Np2BrF6 (C2/m) was studied in r2SCAN, where its magnetization M equals 0.78 μB per atom.

Within optB88-vdW, γ-lithium aluminium oxide is found to have a mean atomic volume of 10.6 Å³/atom. Measurements on it find a volume of 10.52 Å³/atom (diffraction).

Within r2SCAN, trivanadium tetrasulfide (V3S4) (No. 12) is found to have a relative volume increase due to zero-point motion of 0.67 % of volume, a mean atomic volume Vat (T = 300 K) of 16.81 Å³/atom, a density ρ at T = 300 K of 3.97 g/cc, a static bulk modulus of 82 GPa, an inverse compressibility at 0 K of 81 GPa and an inverse compressibility at 300 K of 79 GPa. Measurements on it find a volume of 15.62 Å³/atom (diffraction).

Pb2CaTeO6 (No. 148) was studied in a hybrid's calculation of manganese's light (HSE06 ΔSCF on r2SCAN+U's structure, scaled to measurement), where its emission energy Eem of Mn²⁺ equals 2.191 eV.